formula	space group	system	measured	theory	remark	V/N [Å^3/atom]
rhombohedral Cd1 Pb3 S3 Se1	R3m	-	-	PET-OMAD-S (machine-learned potential)	-	24.7
monoclinic Ag1 Al1 Sr1	P2₁/c	-	-	DFT (r2SCAN)	-	25.8
tetragonal Cu1 Hg1 Ti2	P4/nmm	-	-	DFT (r2SCAN)	-	16.4
orthorhombic Mg1 P2 Sr2	Cmc2₁	-	-	HSEsol	-	26.2
Cs2ZnGe3S8	P21/c	-	volume = 27.55 Å³/atom (293 K, diffraction)	DFT (PBEsol)	it relaxed far from the starting structure	27.7
tetragonal Pd3 Sc2 Y1	P4/mmm	-	-	PET-OMat-S (machine-learned potential)	-	19.4
C49 zirconium disilicide	-	at 9 GPa	ZrSi2 (Cmcm) at ambient pressure: volume = 16.71 Å³/atom (diffraction)	hybrid DFT (HSE06)	-	15.6
orthorhombic Cl1 Mn1 O3	Cmc2₁	at 2 GPa	-	HSE06+D3	-	16.3
hexagonal Ni1 S3 Sr1	P6₃/mmc	-	-	DFT (PBEsol)	-	19.2
orthorhombic Nb1 V1 W1	Cmme	-	-	DFT (r2SCAN)	-	15.7
orthorhombic MoS₃ (molybdenum(VI) sulfide)	Pnma	-	-	r2SCAN+rVV10	-	24.5
Ge6Si5C5	Cm	at 6 GPa	-	SevenNet-0 (machine-learned potential)	-	13.9
orthorhombic Mg1 N4 Re1 Sc1	Cmcm	-	-	DFT (r2SCAN)	-	12.8
tetragonal Cu8 Mg1	I4/mmm	-	-	DFT (r2SCAN)	-	12.1
scheelite SrWO4	I41/a	-	-	DFT (PBEsol)	-	14.5
MgYAuGa	F-43m	-	-	hybrid DFT (HSE06)	-	20.5
triclinic C₁₈H₁₂FNO₃	P1̄	-	-	r2SCAN+rVV10	-	9.0
tetragonal Ce1 Co1 H1 Si1	P4/nmm	-	-	SOGGA11	-	14.2
tetragonal Cd1 Pb3 Se4	P4/mmm	P4mm order	-	DFT (PBEsol)	-	27.0
AgCd7	Fm-3m	-	-	DFT (r2SCAN)	-	20.8
monoclinic C₄H₁₀Hg₂O₆P₂	P2₁/c	-	volume = 10.56 Å³/atom (293 K, diffraction)	r2SCAN+rVV10	-	10.3
tetragonal C2 Co3	P4/mbm	-	-	DFT (r2SCAN)	-	8.6
orthorhombic Ba2 Bi2 Sn1	Immm	-	-	MACE-MPA-0 (machine-learned potential)	-	38.4
orthorhombic Ir1 Mn1 Ni2 O8	Cmmm	-	-	r2SCAN+U	-	10.0